Calculated properties

We ran r2SCAN on Y2AgAl3 (#8) and found that its elastic constant (C44) is 58.8 GPa, its elastic constant (C55) is 42.1 GPa, its elastic constant (C66) is 62.7 GPa, its elastic constant (C15) is 1.6 GPa, its elastic constant (C25) is 5.4 GPa and its elastic constant (C35) is 8.0 GPa. When Mo3Te4 (R-3) is calculated with r2SCAN, the volume is 26.4 Å³/atom. Measurements on it find a volume of 24.94 Å³/atom (293 K, diffraction). When KAgPuBr5 (#15) is calculated with r2SCAN+U, the sizes of spin moments (with spin-orbit coupling, Pu) is 4.66 μB and the net spin moment (with spin-orbit coupling) is 4.86 μB per formula unit. We ran r2SCAN with spin–orbit coupling on Sc4Co2CuZn (#166) and found that its spin magnetisation is 0.08 T. We ran HSEsol on InBr (#63) and found that its theoretical band gap is 0.97 eV. Experiment gives it a band gap of 2.13 eV (an indirect exciton gap, at 2 K, by wavelength-modulated absorption, on a single crystal). We ran r2SCAN on LaRh2Zn9 (#141) and found that its width of hyperbolic range is 0.00 eV and its mean interband ε2 from 800 to 2500 nm is 51. When the (1 0 0) face of SrCaZnAsP (#36) (SrCaZnAsP termination above SrCaZnAsP, from the bulk band edges) is calculated with HSE06, the surface electron affinity is 2.64 eV. When a Se interstitial defect in rock-salt CaO is calculated with r2SCAN, against HSE06's band edges, the defect's donor level, below the conduction-band bottom is 3.89 eV, the defect's acceptor level, above the valence-band top is 3.81 eV and the defect's deepest level, from the nearer band edge is 1.50 eV. When ZrTiCoPd (#99) is calculated with r2SCAN, the site moments (Ti) is -0.28 μB, the site moments (Co) is 1.33 μB and the site moments (Pd) is -0.05 μB. When SrHfNi10 (#47) is calculated with r2SCAN, the energy of formation is -0.12 eV/atom. When beta-La2WO6 (P212121) is calculated with r2SCAN, the highest polar longitudinal frequency is 884 cm-1. We ran r2SCAN on Sc4Ir3Zn (#166) and found that its mean Bader basin volume (Sc) is 10.0 Å³, its mean Bader basin volume (Ir) is 26.0 Å³ and its mean Bader basin volume (Zn) is 17.6 Å³. When WCo3 (#59) is calculated with r2SCAN, the resistivity times mean free path along worst axis is 23.8 ×10⁻¹⁶ Ω m². When Cu3Rh4Ge2 (P-3m1) is calculated with r2SCAN, the energy of formation is -0.28 eV/atom. We ran r2SCAN+rVV10 on Ba2SiTe5 (Pnma) and found that its energy above hull is 0.0 meV/atom, its cohesive energy is 3.86 eV/atom, its density is 5.54 g/cm³ and its formation energy with spin-orbit coupling is -1.129 eV/atom. We ran TM on a neutral H interstitial defect in TaPt2 (#71) (27-atom simulation cell) and found that its density of states within about 0.4 eV of the Fermi level is 0.492 states/eV per atom. We ran HSE06 on antisite Si on the S sublattice in olivine-type Ca2SiS4 (8d: 0.17, 0.54, 0.27) (remark: further charges may be stable) and found that its transition level above valence band (+4/+2) is 0.89 eV, its transition level below conduction band (+4/+2) is 3.36 eV, its transition level above valence band (+2/+1) is 1.47 eV, its transition level below conduction band (+2/+1) is 2.78 eV, its transition level above valence band (+1/0) is 1.91 eV and its transition level below conduction band (+1/0) is 2.34 eV. When Cr4Mn5Al (#123) is calculated with r2SCAN, the shear modulus is 59.3 GPa, the Young's modulus is 144 GPa, the Poisson ratio is 0.21, the density is 5.96 g/cm³, the hydrostatic bulk modulus is 83.5 GPa and the universal anisotropy index is 2.7. We ran HSE06 on C3H6K2N10O4 (#2) and found that its theoretical least direct gap is 4.10 eV and its theoretical band gap with spin-orbit coupling is 4.08 eV. When V12MoGe3 (Pmmm) is calculated with r2SCAN, the elastic constant (C44) is 84.3 GPa, the elastic constant (C55) is 76.0 GPa and the elastic constant (C66) is 76.7 GPa. We ran r2SCAN+rVV10 on KNaBr2 (R-3m) and found that its quadrupole coupling size (Na) is 0.461 MHz, its highest NQR line (Na) is 0.230 MHz, its field gradient Vzz (Br) is -0.30 ×10²¹ V/m², its field gradient's asymmetry (Br) is 0.00, its quadrupole coupling size (Br) is 2.20 MHz and its highest NQR line (Br) is 1.10 MHz. When Ac2MgFeO6 (C2/m) is calculated with r2SCAN+U, the electrons per atom (filled shells, Fe 3d) is 5.6, the band centre from the valence band top (filled shells, Fe 3d) is -5.95 eV, the electrons per atom (filled shells, Ac 6d) is 1.1, the band centre from the valence band top (filled shells, Ac 6d) is -3.06 eV, the electrons per atom (filled shells, Ac 5f) is 0.4 and the band centre from the valence band top (filled shells, Ac 5f) is -2.70 eV. We ran r2SCAN with spin–orbit coupling on YRhTe (#216) (remark: The undoped crystal's own electrons and holes change the coefficient by 10 μV/K or more up to 10¹⁹ per cm³ at 900 K, and the second set's often at heavier doping and lower temperature too. Those values hang on the gap, and on giving electrons and holes the same relaxation time. r2SCAN usually makes a gap too narrow. HSE06 gives these bands a gap of 0.79 eV) and found that its undoped conductivity over relaxation time (300 K) is 2.6e-05 ×10¹⁸ per Ω m s, its undoped conductivity over relaxation time (600 K) is 0.015 ×10¹⁸ per Ω m s and its undoped conductivity over relaxation time (900 K) is 0.20 ×10¹⁸ per Ω m s. We ran r2SCAN+rVV10 shifted to the HSE06 gap on K2LiRhBr6 (P-3m1) and found that its refractive index at long wavelengths is 1.95, its electronic permittivity is 3.78, its refractive index at 589 nm is 2.03, its birefringence at long wavelengths is 0.022, its birefringence at 589 nm is 0.035 and its Abbe number is 13.